Simulation summary

Crystal	Symmetry	System	Theory	Volume per atom [Å³ per atom]	experiment
Y2Sc2O	P4/mmm	-	DFT-PBEsol	20.8	-
S2Sb3	R-3m, rhombohedral	-	DFT-HSE06	25.8	-
As6Cu6Hf2Ta	P-31m, trigonal	-	PET-MAD-S 1.6 (machine-learned potential)	16.6	-
Br6GaLuRb2	R-3, rhombohedral	-	PET-OMAD-S (machine-learned potential)	34.2	-
Cu2InGaTe2Se2	P1	-	DFT-PBEsol	25.3	-
Bi14Mo5O36	C2	-	DFT-r2SCAN	15.2	-
AuCs2H5	I4mm, tetragonal	(001) biaxial strain, ε = -3%	DFT-HSE06	22.8	-
B4O7V	Cmcm, orthorhombic	-	r2SCAN+U	7.7	-
4Hb-Se2Ta	P63/mmc, hexagonal	-	r2SCAN+rVV10	22.0	volume = 21.67 Å³/atom (diffraction)
AlAsGaP	Pmm2, orthorhombic	(001) biaxial strain, ε = -1%	MS2	21.5	-
Hf3OSi	Cmcm, orthorhombic	at 1.5 GPa	DFT-PBEsol	15.3	-
GeSe3Sn3Te	Amm2, orthorhombic	-	PET-MAD-S 1.6 (machine-learned potential)	28.0	-